Simulation summary

According to an estimate of Ce³⁺'s light (r2SCAN+U ΔSCF and a learned potential's force constants, scaled to measurement), stillwellite-type lanthanum borogermanate (space group P3121) has a predicted energy of the 5d–4f luminescence of Ce³⁺ of 3.89 eV.
At the an estimate of Ce³⁺'s light (PBEsol ΔSCF and a learned potential's force constants, scaled to measurement) level, calcium magnesium carbonate (space group P-4n2) shows a predicted energy of the 5d–4f luminescence of Ce³⁺ of 3.10 eV.